DFT results

MnCu4In (P6_3mc, No. 186) by r2SCAN -> K0 127 GPa
NaDyPd6O8 (Pm-3, No. 200) by r2SCAN -> K0 181 GPa
La3Pd4Zn2 (C2/m, No. 12) by r2SCAN -> K0 76 GPa
MgGaRhO4 (Imma) by r2SCAN -> K0 200 GPa
Ti2Co3Ni3 (Pmmm, No. 47) by r2SCAN -> K0 199 GPa
Zr4AgZn (P4/mmm, No. 123) by r2SCAN -> K0 105 GPa
Zr3NiRhIrAl3 (P-6, No. 174) by r2SCAN -> K0 161 GPa
Mg3PtGa3Ge2 (P-62m, No. 189) by r2SCAN -> K0 84 GPa
Ta2Ni12Si7 (P-3, No. 147) by MACE-MPA-0 (machine-learned potential) -> K0 181 GPa
ordered Rb2S0.5Se0.5 (P4/mmm, No. 123) by PBEsol -> K0 16 GPa
Np2O2S (P-3m1, No. 164) by r2SCAN -> K0 102 GPa
MgCd3Zn2Te6 (P3m1, No. 156) by PET-OMAD-S+D3(BJ) (machine-learned potential) -> K0 46 GPa
K4Ba8SbAs3O4 (P1, No. 1) by r2SCAN+rVV10 -> K0 37 GPa
Bi3CuS5 (C2/m, No. 12) by r2SCAN -> K0 40 GPa
HfZr3P4 (P3m1) by r2SCAN -> K0 144 GPa
RhIrO4 (Cmmm, No. 65) by r2SCAN -> K0 277 GPa
Sr4Nb3MoO12 (Im-3m, No. 229) by r2SCAN+U -> K0 179 GPa
barium iron arsenide (I4/mmm, No. 139) by r2SCAN -> K0 60 GPa [experiment: bulk modulus 65.7 GPa (tetragonal ThCr2Si2-type, 300 K, high-pressure synchrotron powder XRD)]
zircon gadolinium orthovanadate by vdW-DF-cx -> K0 131 GPa [experiment: bulk modulus 114.6 GPa (powder, ultrasonic measurements)]
BaAg2SnS3Se (P1, No. 1) by MACE-MPA-0 (machine-learned potential) -> K0 31 GPa
TiVPt2 (P4/mmm, No. 123) by r2SCAN -> K0 216 GPa
ordered Ta0.5Nb0.5CoSi0.5Ge0.5 (I-4, No. 82) by PET-OMat-S (machine-learned potential) -> K0 193 GPa
MgSiAsP (I212121) by r2SCAN -> K0 72 GPa
beta-Nb2N (P-31m) by r2SCAN -> K0 271 GPa